First-principles data

| formula | symmetry | system | theory | electronic heat capacity coefficient [mJ/(mol K²)] | measured |
|---|---|---|---|---|---|
| Ti2VSi2Ge | #65 | - | PBEsol+DMFT | 9.984 | - |
| VMoNbS6 | Cm | - | PBEsol+DMFT | 7.983 | - |
| Nb2TiO6 | #15 | - | PBEsol+DMFT | 3.438 | - |
| MgRh2Si | #123 | - | PBEsol+DMFT | 3.932 | - |
| W4V2CN5 | #156 | - | PBEsol+DMFT | 19.34 | - |
| cubic V3Si | - | +0.75% shear strain between [110] and [001] | PBEsol+DMFT | 24.500 | V3Si (Pm-3n): Sommerfeld coefficient 52.8 mJ/(mol K²) (below a martensitic transformation at 21.2 K, by heat capacity, on a single crystal) |
| Nb2CrMn | #225 | - | PBEsol+DMFT | 9.152 | - |
| YLuCo2C2 | Fmmm | - | PBEsol+DMFT | 37.344 | - |
| Ta5Pd | #123 | - | PBEsol+DMFT | 14.256 | - |
| VSn2TaTe7Se | Pm | at 4 GPa | PBEsol+DMFT | 13.88 | - |
| CaCo2Si2 | #139 | +1% uniaxial strain along [110] | PBEsol+DMFT | 5.890 | - |
| IrNiCu2Ag3 | Cm | - | PBEsol+DMFT | 14.350 | - |